* β-OsP4 (P-1, #2): HSE06 hybrid DFT calculated lowest direct bandgap 2.22 eV, calculated E_g^SOC 1.99 eV, calculated lowest direct bandgap including spin-orbit interaction 2.10 eV [expt.: band gap 0.6 eV (h, triclinic, powder, 450 to 500 K, thermal gap, twice the resistivity activation energy, resistivity vs temperature)]
* Ca4N4U (C2/m, #12): HSE06 hybrid DFT calculated lowest direct bandgap 1.28 eV
* KAs2F7 (P21/c): HSE06 hybrid DFT calculated lowest direct bandgap 6.43 eV, calculated E_g^SOC 6.37 eV
* C14H8N4S2 (P21/c, #14): r²SCAN+rVV10 calculated lowest direct bandgap 1.79 eV
* BLiN4Si2 (Pmn21, #31): HSE06 hybrid DFT calculated lowest direct bandgap 6.04 eV
* O6Sn2Zr (P-31m, #162): HSE06 hybrid DFT calculated lowest direct bandgap 5.12 eV, calculated E_g^SOC 5.12 eV, crystallographic density D_x 6.46 g/cc, decomposition energy (negative if stable) 100 meV per atom
* Ba4Co3O12Y (Cm, #8): r²SCAN+U calculated lowest direct bandgap 0.50 eV
* Al2RhC4O4Cl7 (P-1): r²SCAN+rVV10 calculated lowest direct bandgap 2.33 eV
* T2-Al2C2Mg: HSEsol calculated lowest direct bandgap 3.82 eV, crystallographic density D_x 3.03 g/cc, decomposition energy (negative if stable) -21 meV per atom
* BiCs2F6Rb (Fm-3m, #225): HSE06 hybrid DFT calculated lowest direct bandgap 6.29 eV, calculated E_g^SOC 5.34 eV, calculated lowest direct bandgap including spin-orbit interaction 5.36 eV
* LaO6ScTe (P-31c, #163): r2SCAN meta-GGA calculated lowest direct bandgap 4.28 eV, calculated E_g^SOC 4.16 eV
* Ba2CoLa2O12W2 (R-3m, #166): HSE06 hybrid DFT calculated lowest direct bandgap 3.27 eV, calculated E_g^SOC 3.09 eV
* Na2CuV2O4F6·2H2O (P21/c, #14): r²SCAN+U calculated lowest direct bandgap 2.59 eV
* CaMnNbO6Sr (I-4m2, #119): HSE06 hybrid DFT calculated lowest direct bandgap 2.75 eV
* BaGa2GeS6 (P1, #1): HSE06 hybrid DFT calculated lowest direct bandgap 3.92 eV, calculated E_g^SOC 3.84 eV [expt.: BaGa2GeS6 (alloy, R3): band gap 3.23 eV]
* Br4Cl2Cs2Ti (C2/m, #12): r²SCAN+rVV10 calculated lowest direct bandgap 1.88 eV